Simulation summary

* stishovite (SiO2), under 3 GPa: GW (G0W0@PBE) calculated min. direct gap 7.965 eV; vs experiment: SiO2 (P42/mnm) at ambient pressure: optical gap = 8.75 eV (single crystal, 290 K, optical absorption threshold)